First-principles data

At the HSE level, Rb2VCl3F (space group Immm) (+1.6% uniaxial strain along [001]) (remark: not the ground state) shows a wavenumber of the lowest-lying optical phonon at the Brillouin zone centre (negative if imaginary) of 47.69 cm^-1.
According to PET-OMat-S (machine-learned potential), BC8 Si (+0.5% biaxial strain in the (110) plane) (remark: metallic, and in good metals electrons carry most of the heat; the lattice part leaves out scattering by electrons, so may be too high) has a wavenumber of the lowest-lying optical phonon at the Brillouin zone centre (negative if imaginary) of 165.5 cm^-1, a lattice thermal conductivity at 300 K, averaged over x, y and z of 27.18 W/m·K and a direction-averaged lattice contribution to the thermal conductivity at 300 K with every element isotopically pure of 27.88 W/m·K. Experiment gives unstrained Si (Ia-3) a thermal conductivity of 20 W/(m K) (polycrystal, 300 K, measured total).
At the r²SCAN level, Cd6HfO8 (space group Fm-3m) (on the lattice of Ca6HfO8) shows a wavenumber of the lowest-lying optical phonon at the Brillouin zone centre (negative if imaginary) of 49.88 cm^-1 and a birefringence n∥ − n⊥ relative to the optic axis of 0.000.
According to rVV10, Tl2Pb2S3 (space group C2/m) (-1% biaxial strain in the (001) plane) has a wavenumber of the lowest-lying optical phonon at the Brillouin zone centre (negative if imaginary) of 36.09 cm^-1.